crystal	space group	system	theory	remark	result	measured
Sc3Cu2Cd	P4/mmm	-	DFT (r2SCAN)	-	Re ε_r at 633 nm wavelength -1.6; imaginary dielectric function ε_2(633 nm) 10	-
intermetallic CaMg4Ag2	Cmmm, orthorhombic	-	DFT (r2SCAN)	-	volume-specific absorption cross-section σ_abs/V of a small sphere in H₂O (400–700 nm) 18 μm²/μm³; volume-specific absorption cross-section σ_abs/V of a small sphere in H₂O (700–1350 nm) 1.6 μm²/μm³	-
intermetallic HfAu3	Pmmn, orthorhombic	-	DFT (r2SCAN)	-	average QTAIM atomic volume of Hf 12.7 Å^3; average QTAIM atomic volume of Au 19.7 Å^3	-
sodium sulfide (NaS)	I4/mmm, tetragonal	-	DFT (r2SCAN)	-	V/N 29 A^3/atom	NaS (R-3m): volume 26.23 Å³/atom (diffraction)
ordered AgIn0.5Ga0.5Te2	I-4, tetragonal	valence-band holes	HSE06 + SOC	-	S at carrier concentration 1e+18 cm⁻³ and T = 600 K 540 μV K⁻¹; S at carrier concentration 1e+19 cm⁻³ and T = 600 K 345 μV K⁻¹; S at carrier concentration 1e+20 cm⁻³ and T = 600 K 170 μV K⁻¹; S at carrier concentration 1e+21 cm⁻³ and T = 600 K 58 μV K⁻¹	-
BaCo2(AsO4)2	R-3	-	r2SCAN+U	-	E_VBM − E_VBM(opposite spin) 0.27 eV; opposite-spin CBM relative to the overall CBM 0.16 eV	-
rubidium lithium yttrium chloride (Rb2LiYCl6)	Fm-3m, cubic	-	r2SCAN+rVV10	-	bulk modulus B 27 GPa	-
intermetallic V2TaSn	Cmcm, orthorhombic	biaxially strained by -2.25% in the (001) plane	DFT (PBEsol)	-	lowest ω_opt(Γ) (< 0 if imaginary) 85.80 cm-1	-
cubic SrF2	-	-	DFT (r2SCAN)	-	V/N 16 A^3/atom	volume 16.26 Å³/atom (diffraction)
Sr2TeF2	I4/mmm, tetragonal	Te vacancy (VTe)	DD-RSH-CAM	further charges may be stable	transition level ε(2+/+) measured from the VBM 2.07 eV; transition level ε(2+/+) measured down from the CBM 1.82 eV; transition level ε(+/0) measured from the VBM 2.74 eV; transition level ε(+/0) measured down from the CBM 1.14 eV	-
intermetallic Ag3Cu	I4/mmm, tetragonal	-	r2SCAN+rVV10	-	density of states N(E) averaged over approximately E_F ± 0.2 eV 0.266 states/eV per atom; mean Fermi velocity ⟨v_F⟩ 13.31 10⁵ m/s	-
ordered InAs0.5P0.5	P4/mmm, tetragonal	-	DFT (PBEsol)	-	density of states N(E) averaged over approximately E_F ± 0.4 eV 0.450 states/eV per atom; energy relative to the P4/nmm ordering 5.488 meV per atom	-
zinc indium telluride (Zn5InTe6)	R3m, rhombohedral	interstitial H (H_i)	DFT (r2SCAN)	-	binding energy of a single interstitial H atom -0.83 eV; volume occupied by a single inserted H atom 23.0 Å^3; change in total magnetization of the cell upon insertion of one H atom 0.00 Bohr magnetons	-
LiInSe2	R-3m	(11-20) surface, 11.7 Å film	DFT (r2SCAN)	-	theoretical lowest direct bandgap 1.708 eV	bulk LiInSe2 (Pna21): band gap 2.86 eV
Ca2PdZn2	Immm	(101) surface, ending in Ca over Pd	DFT (r2SCAN)	-	vacuum work function 2.9 eV	-
intermetallic Ti3Mn2Cu	P4/mmm, tetragonal	-	DFT (r2SCAN)	-	site-resolved magnetic moment (Mn) 2.65 Bohr magnetons; site-resolved magnetic moment (Cu) -0.04 Bohr magnetons	-